formula; space group; system; measured; functional; remark; result
hexagonal Ta2Cr3Si; P63/mmc; (20-23) face, spin-restricted; -; r2SCAN meta-GGA; -; γ_surf 3.52 J/m^2
Cd2Ge2As3P; C2; Ge on Cd's site; -; r²SCAN+rVV10 with HSE06 band edges; further charges may be stable; "double donor level (1+/2+) above Ev 0.54 eV; double donor level (1+/2+) below Ec 0.28 eV; donor level (0/1+) above Ev 0.68 eV; donor level (0/1+) below Ec 0.13 eV"
a-InGaZnO4; -; V_Zn; -; HSE06 hybrid DFT; "this method missed its lab check; a learned potential made the glass"; trap level σ over sites (vertical transition -2 → -1, energies from Ev) 0.13 eV
trigonal KTl3Mn2Cl9; P-3m1; -; -; r²SCAN+U+rVV10; -; computed Eg (insulating spin channel) 4.22 eV
tetragonal ordered Cd0.5Zn0.5Te; I-42d; F_Te; -; r²SCAN+rVV10 with HSE06 band edges; -; emission FWHM at 300 K for electron capture in charge state 0 0.43 eV
tetragonal In2AlP3; I-4m2; 300 K; -; r2SCAN meta-GGA; -; "lattice thermal conductivity along the a axis within a single 100 nm grain 12 W/m·K; lattice contribution to the thermal conductivity along b within one grain of size 100 nm 12 W/m·K; phonon thermal conductivity in the c direction inside one 100 nm grain 4.7 W/m·K"
monoclinic TaPt3; P21/m; -; -; r2SCAN meta-GGA; -; cohesive energy per atom 7.02 eV per atom
Ti2Co3Ge; P63/mmc; -; -; r²SCAN with spin–orbit coupling; -; spin magnetisation 0.09 T
triclinic Ca2N2Se; P-1; -; -; r2SCAN meta-GGA; -; "second-order elastic constant C45 -1.8 GPa; second-order elastic constant C46 -3.1 GPa; second-order elastic constant C56 16.9 GPa"
monoclinic GaAs3O9; Cc; -; -; r2SCAN meta-GGA; -; "highest thickness-shear piezoelectric coupling K² 1.0 %; highest e31,f under substrate clamping 0.19 C/m²; maximum piezoelectric energy-harvesting figure of merit (FOM) 0.56 GPa"
tetragonal MnNi4Zn3; I4/mmm; -; -; r2SCAN meta-GGA; -; "maximum magnetic moment on an individual atom 3.70 μB; saturation magnetisation μ_0M_s 0.60 T; unsigned degree of spin polarisation at EF 0.00 %; ferromagnetic stabilization energy relative to the lowest competing magnetic order 57 meV per magnetic atom"
α-BeSO4; -; free carriers (electrons); -; r²SCAN with spin–orbit coupling; -; "300 K Seebeck coefficient when doped to 1e+18 carriers per cubic centimeter -426 μV/K; 300 K Seebeck coefficient when doped to 1e+19 carriers per cubic centimeter -234 μV/K; 300 K Seebeck coefficient when doped to 1e+20 carriers per cubic centimeter -80 μV/K"
Im-3m Nb(110) on Cmc21 WP2(010); -; -; -; r²SCAN+rVV10; -; "W_sep 4.08 J/m^2; minimum atom–atom distance between film and substrate 2.40 Å; Φ(Nb) − Φ(WP2) -0.43 eV"
cubic Tl3ScF6; Fm-3m; free holes; -; HSE06 with spin–orbit coupling; -; "300 K Seebeck coefficient when doped to 1e+18 carriers per cubic centimeter 678 μV/K; 300 K Seebeck coefficient when doped to 1e+19 carriers per cubic centimeter 480 μV/K; 300 K Seebeck coefficient when doped to 1e+20 carriers per cubic centimeter 286 μV/K; 300 K Seebeck coefficient when doped to 1e+21 carriers per cubic centimeter 116 μV/K"
triclinic Sr4PtZr3O12; P-1; -; -; r2SCAN meta-GGA; -; "me* (20° from [110]) 0.34 m0; me* (20° from [1−10]) 0.37 m0; me* along c 35 m0"
orthorhombic SrCu4S3; Cmcm; (100) face, SrCu4S3 termination above SrCu4S3; -; r2SCAN meta-GGA; -; γ_surf 0.63 J/m^2
Cmcm Pd3Te2(010) on Fm-3m KCl(100); -; -; -; r²SCAN+rVV10; -; "minimum atom–atom distance between film and substrate 2.69 Å; interfacial dipole shift 1.08 eV"
NiPd2Te2; Ibam; -; -; r2SCAN meta-GGA; -; "shear modulus G 27.2 GPa; Young's modulus (Y) 74.6 GPa; Poisson ratio 0.37; mass per unit volume 9.37 g/cm3; bulk modulus (K) 92.6 GPa; A^U 0.74"
tetragonal BeZnTe2; P-4m2; +0.75% [001] uniaxial strain; -; DSH; -; computed band gap 2.78 eV
rhombohedral BaCdS2O8; R-3; -; -; r2SCAN meta-GGA; -; static dielectric constant 8.1
monoclinic C12H11Br4NO2; P21; -; -; r²SCAN+rVV10; -; "hull distance 377 meV per atom; atomization energy per atom 4.52 eV per atom; mass per unit volume 2.43 g/cm3"
tetragonal BaAgAl2Sn; I4mm; -; -; r2SCAN meta-GGA; -; computed energy gap including spin-orbit interaction 0.00 eV
tetragonal TiCoAgCu; P4mm; pressure: 6 GPa; -; GGA-PBEsol; -; "density of states within about 0.2 eV of the Fermi energy 0.891 states/eV per atom; ⟨vF⟩ 2.113 10⁵ m/s; isotropically averaged Drude plasma energy 3.685 eV; in-plane Drude plasma frequency 4.147 eV; ωp ∥ c 2.518 eV; direction-averaged ρλ 11.85 10⁻¹⁶ Ω m²"
tetragonal TiV5Mn4; P4/mmm; -; -; r2SCAN meta-GGA; -; "wavelength of the reflectance dip 580 nm; R at the reflectance dip 48 %"
monoclinic Cs3TlTh2Te6; C2/m; -; -; r²SCAN+rVV10; -; ΔE(VB1–VB2) 0.30 eV
monoclinic Li2Sr2UTe5; C2/m; -; -; r²SCAN+rVV10; -; magnitude of ms(U) with SOC 2.06 μB
rutile ZnF2; P42/mnm; -; volume 11.55 Å³/atom (diffraction); HSE06 hybrid DFT; -; V/N 11.8 Å^3/atom
monoclinic Y2ScCrS6; P21/c; (111) face, S termination above 3 S; -; r2SCAN meta-GGA; -; displacement of surface sulfur atoms away from the middle of the slab 0.05 Å
orthorhombic Y2CrFeIn; Pmmm; superlattice period 1 + 1; -; r2SCAN meta-GGA; -; V/N 21.2 Å^3/atom
Mg7Cd2Fe21O39N; Cm; -; -; r2SCAN meta-GGA; -; V/N 10.9 Å^3/atom
monoclinic TlAgBe2F6; C2/c; -; -; r2SCAN meta-GGA; -; "hull distance 24 meV per atom; atomization energy per atom 4.50 eV per atom; mass per unit volume 5.22 g/cm3; heat of formation with spin-orbit effects included -2.699 eV per atom"
trigonal Cd3ZnS3Te; P3m1; +1% [11-20] uniaxial strain; -; GGA-PBEsol; -; "energy difference ΔE with respect to the unstrained lattice 0.209 meV per atom; tension-positive uniaxial stress 0.405 GPa"